{"formula": "Cu2O (Pn-3m, 6 atoms per cell, diffraction)", "source": "measured", "volume of the conventional unit cell [Å³]": 77.77}
{"formula": "PuP (Fm-3m, Z = 4, diffraction)", "source": "measured", "volume of the conventional unit cell [Å³]": 181.7}
{"formula": "ZnLiAs (C1, F-43m, Z = 4)", "source": "measured", "volume of the conventional unit cell [Å³]": 209.6}
{"formula": "Cu2O (cuprite, simple cubic, Pn-3m, 6 atoms per cell, powder, 293 K, quoted earlier experiment)", "source": "measured", "volume of the conventional unit cell [Å³]": 77.75}
{"formula": "TlS (α-NaFeO2 type, R-3m, hexagonal axes, 12 atoms per cell, normal conditions, quenched high-pressure phase)", "source": "measured", "volume of the conventional unit cell [Å³]": 293.7}
{"formula": "LaP2 (Cc, Z = 16, diffraction)", "source": "measured", "volume of the conventional unit cell [Å³]": 1093}
{"formula": "ScCl (R-3m, hexagonal axes, 12 atoms per cell, single crystal, X-ray diffraction)", "source": "measured", "volume of the conventional unit cell [Å³]": 279}
{"formula": "Rb2SnAs2 (Ibam, 20 atoms per cell, diffraction)", "source": "measured", "volume of the conventional unit cell [Å³]": 723.1}
{"formula": "Zn4B6O13 (I-43m, 46 atoms per cell, 300 K, powder X-ray diffraction)", "source": "measured", "volume of the conventional unit cell [Å³]": 417.8}
{"formula": "LaFePO (tetragonal ZrCuSiAs-type, P4/nmm, Z = 2, ceramic)", "source": "measured", "volume of the conventional unit cell [Å³]": 133.8}
{"formula": "EuTiO3 (cubic perovskite, Pm-3m, 5 atoms per cell)", "source": "measured", "volume of the conventional unit cell [Å³]": 59.5}
{"formula": "SnTe (Fm-3m, Z = 4)", "source": "measured", "volume of the conventional unit cell [Å³]": 253.6}